r2SCAN+rVV10 run on monoclinic Ba₂InGa₂Sb₄ in C2/m finished: C11 = 55.4 GPa, C12 = 28.3 GPa, C13 = 18.6 GPa, C22 = 69.0 GPa, C23 = 36.7 GPa, C33 = 58.5 GPa
MS0 run on trigonal Pd₃In₂ in P3̄m1 finished: formation energy from the elements = -0.42 eV atom⁻¹
PET-OMat-S (machine-learned potential) run on hexagonal UFeSn in P6̄2m finished: Voigt–Reuss–Hill shear modulus = 45.17 GPa, aggregate Young's modulus Y (VRH) = 120.4 GPa, c11 = 159.1 GPa, c12 = 99.43 GPa, c13 = 97.10 GPa, c33 = 175.7 GPa
r2SCAN + spin-orbit coupling run on Fe6CoPd5 in Immm finished: μ_orb of Co (spins ∥ b) = 0.063 Bohr magnetons, Co orbital magnetic moment (spin quantization axis along c) = 0.063 Bohr magnetons
HSE06 + spin-orbit coupling run on orthorhombic Sr₂CdAs₂ in Cmc2₁, electron transport finished: peak τ-scaled power factor σS²/τ at 300 K = 1.4 ×10¹⁰ W/(m K² s), peak τ-scaled power factor σS²/τ at 600 K = 5.4 ×10¹⁰ W/(m K² s), peak τ-scaled power factor σS²/τ at 900 K = 12 ×10¹⁰ W/(m K² s)
r2SCAN+rVV10 run on triclinic C₂₀H₂₀Cl₂N₂O₄ in P1̄ finished: average Bader volume of C = 9.5 Å³, average Bader volume of H = 5.7 Å³, average Bader volume of O = 16.6 Å³, average Bader volume of N = 13.3 Å³, average Bader volume of Cl = 28.2 Å³
rMGGAC run on monoclinic Li₂YSbTe₃Se in Pm (remark: doubtful) finished: me* = 0.43 m_0
DD-RSH-CAM run on monoclinic AuInS in P2₁/c, H at an interstitial site (Hᵢ) finished: charge-state transition level (+/0) referenced to the VBM = 1.29 eV, charge-state transition level (+/0) under the CBM = 0.02 eV, charge-state transition level (0/−) referenced to the VBM = 1.30 eV, charge-state transition level (0/−) under the CBM = 0.00 eV
DFT (r2SCAN) run on Sc5GeTe4 in I4/m finished: Sc 3d PDOS per atom integrated over occupied states = 1.9, band center ε_3d − EF of occupied Sc states = -2.71 eV, Ge 4s PDOS per atom integrated over occupied states = 1.4, band center ε_4s − EF of occupied Ge states = -8.89 eV, Ge 4p PDOS per atom integrated over occupied states = 3.5, band center ε_4p − EF of occupied Ge states = -2.37 eV
DFT (r2SCAN) run on tetragonal Ba₂Mg₂SnSi in P4mm finished: density of states at the Fermi level with spin-orbit coupling = 0.08 per eV per atom
r2SCAN+rVV10 run on tetragonal Si₃Ge(110) [diamond structure (100)]/tetragonal ZnSnP₂(100) interface (remark: not checked against measurements) finished: ΔEv (Si₃Ge relative to ZnSnP₂) = -0.09 eV, ΔEc (Si₃Ge relative to ZnSnP₂) = -0.93 eV
vdW-DF3-opt1 run on rhombohedral NaIrS₂ in R3̄m finished: me* = 0.36 m_0
r2SCAN+rVV10 run on triclinic C₁₀H₄Fe₂O₇S in P1̄ finished: cell volume per atom = 12.7 A^3/atom [expt.: volume = 14.11 Å³/atom (298 K, diffraction)]
DFT (r2SCAN) run on monoclinic NaAc₂NbO₆ in P2₁/c finished: average Bader volume of Na = 7.4 Å³, average Bader volume of Ac = 21.4 Å³, average Bader volume of Nb = 8.7 Å³, average Bader volume of O = 14.4 Å³
hybrid DFT (HSE06) run on monoclinic CsSi(P₂O₇)F in P2₁, O-site Cl (Cl_O), site 2a at 0.3 0.39 0.41 (remark: further charges may be stable) finished: charge-state transition level (+/−) referenced to the VBM = 4.06 eV, charge-state transition level (+/−) under the CBM = 3.21 eV
DFT (r2SCAN) run on trigonal TlPt₂Se₃ in P3̄m1, at 300 K finished: κ-weighted median phonon group velocity for transport along the most conductive direction = 1.3 km/s, median lifetime of the phonons responsible for heat conduction along the easiest heat-flow direction = 22 ps
DFT (r2SCAN) run on triclinic CaGe₂O₅ finished: theoretical electronic band gap = 3.36 eV
DFT (r2SCAN) run on CsAuTe in Cmcm finished: formation energy from the elements = -0.81 eV atom⁻¹
mBEEF run on tetragonal Ir₂CuAl in P4/mmm finished: formation energy from the elements = -0.42 eV atom⁻¹
hybrid DFT (HSE06) run on tetragonal Tl₂HgSnSe₄ in I4̄2m, (110) surface plane, top layer half a layer of Tl, then Se, from the bulk band edges finished: surface ionization potential = 4.49 eV
OFR2 run on bcc aluminium, at 10 GPa finished: electronic DOS in a window of about ±0.2 eV centered on the Fermi energy = 0.381 states/eV per atom, mean carrier speed at the Fermi energy = 15.74 10⁵ m/s
DFT-PBEsol run on Cd3ZnS3Se in Cm (remark: without LO-TO splitting) finished: highest optical phonon frequency at Γ = 298 cm-1
r2SCAN+D3(BJ) run on C10H8Cl2CuI2N2 in P-1, +0.5% uniaxial strain along [100] finished: unit-cell edge length a = 4.057 angstrom, b = 8.327 angstrom, unit-cell edge length c = 10.08 angstrom, D_calc = 2.693 g cm⁻³, average nearest-neighbour interatomic distance = 1.342 angstrom, minimum first-shell distance around C = 1.081 angstrom [expt.: C10H8Cl2CuI2N2 (P-1): a = 4.01, b = 8.489, c = 10.14 Å (single crystal, 120 K, single-crystal X-ray diffraction, on the paper's own axes)]
DFT (r2SCAN) run on Cs2Rb4Au2O in I4/mmm finished: formation energy from the elements = -0.47 eV atom⁻¹
hybrid DFT (HSE06) run on trigonal Pt₂SnTe₃ in P3̄m1 finished: theoretical electronic band gap = 0.00 eV
r2SCAN with HSE06 band edges run on orthorhombic Ti₃Sn₇O₂₀ in Cmmm, H at an interstitial site (Hᵢ), in the growth that favours it most (remark: further charges may be stable) finished: defect formation energy of the +1 charge state for EF at the valence band edge = -2.04 eV, defect formation energy of the 0 charge state for EF at the valence band edge = 1.15 eV
DFT (r2SCAN) run on monoclinic Zr₈C₄O₃ in C2/m finished: shortest Zr–C bond length = 2.24 angstrom, shortest Zr–O bond length = 2.32 angstrom
r2SCAN+rVV10 run on triclinic C₂₈H₃₀MnN₄O₈ in P1̄ finished: zz component of the Mn electric-field-gradient tensor in its principal axis system = -2.35 ×10²¹ V/m², (Vxx − Vyy)/Vzz at the Mn site = 0.36, magnitude of e²qQ/h at the Mn site = 18.7 MHz, highest Mn NQR frequency = 5.48 MHz
HSE06 + spin-orbit coupling run on chalcopyrite copper gallium ditelluride in I4̄2d, electron transport finished: thermopower at 900 K for a doping level of 1e+18 cm⁻³ = -614 μV K⁻¹, thermopower at 900 K for a doping level of 1e+19 cm⁻³ = -421 μV K⁻¹, thermopower at 900 K for a doping level of 1e+20 cm⁻³ = -246 μV K⁻¹, thermopower at 900 K for a doping level of 1e+21 cm⁻³ = -112 μV K⁻¹
DFT (r2SCAN) run on tetragonal Ti₆Ga₂C in P4/mmm finished: ε2 at 0.5 eV excluding the intraband (Drude) term = 44, ε2 at 0.75 eV excluding the intraband (Drude) term = 35, ε2 at 1 eV excluding the intraband (Drude) term = 29, ε2 at 1.25 eV excluding the intraband (Drude) term = 26, ε2 at 1.5 eV excluding the intraband (Drude) term = 21, ε2 at 2 eV excluding the intraband (Drude) term = 21
DFT (r2SCAN) run on trigonal SnSiGe₂ in P3m1, at 1.5 GPa finished: cell volume per atom = 24.4 A^3/atom
rVV10 run on B2ClBr5 in Pm, at 8 GPa finished: lowest zone-center optical phonon frequency (negative if imaginary) = 64.91 cm-1